Simulation summary

Compound; Space group; System; Functional; Remark; Calculated band gap [eV]; lab value
Mg7O15V8; Immm; -; DFT-HSE06; -; 2.87; -
Cd2Ge2AsP3; C2; +1% uniaxial strain along [100]; DFT-HSE06; -; 1.33; -
Ba2CsF11Ga2; I4/mmm; -; DFT-r2SCAN; -; 7.22; -
NaNdO2; I4_1/amd; -; GW (G0W0 from r2SCAN); 4f levels left out; 5.58; -
Cu2HgS2Se2Si; Fmm2; -; mBJ; -; 0.72; -
FeNbMo2Se8; Pmm2; -; DFT-HSE06; -; 0.00; -
BrCl3Sn; Pmn2_1; -; HSE06+D3; -; 4.49; -
CuKS3Zr; Cmcm; -; DFT-r2SCAN; -; 0.85; optical gap 1.4 eV (at an unstated temperature, by diffuse reflectance, on a powder)
LiAlSe2; I-42d; -2.4% uniaxial strain along [100], other dimensions held; DFT-HSE06; -; 3.96; unstrained LiAlSe2 (Pna21): band gap 3.6 eV (powder, optical band gap)
B4EuOs4; P4_2/n; -; DFT-r2SCAN; -; 0.00; -
Be2Cl8KSc; R-3; -; DFT-HSE06; -; 4.36; -
LaScP2; P4/mmm; -; WC; -; 0.00; -
ClO2Rb; Cmcm; -; AM05; -; 2.49; -
Cu2MnO24P6V3; P1; -; DFT-HSE06; -; 0.06; -
ordered In0.4Sc0.2Al0.4N; R3m; -; DFT-HSE06; -; 2.22; -
Ag2HgSe3SnTe; Cm; -; DFT-HSE06; -; 0.26; -
NbVC; Cmmm; -; r2SCAN-L; -; 0.00; -
IrMg6Pt5; Cmmm; -; DFT-r2SCAN; -; 0.00; -
ZrI2Br; Ama2; -; r2SCAN+rVV10; -; 0.00; -
ordered SnW0.5Mo0.5Se4; P3m1; -; v2-sregTM; -; 0.00; -
MoN2; P6_3/mmc; +2.4% uniaxial strain along [1-100]; DFT-HSE06; -; 1.46; -
Cu3NaO2; Ibam; -; DFT-HSE06; -; 2.31; -
CsNa2As; R-3m; -; PBEsol+D3; -; 0.18; -
L21 Pd2SnY; -; -; DFT-r2SCAN; -; 0.00; band gap 0 eV (a metal, no gap)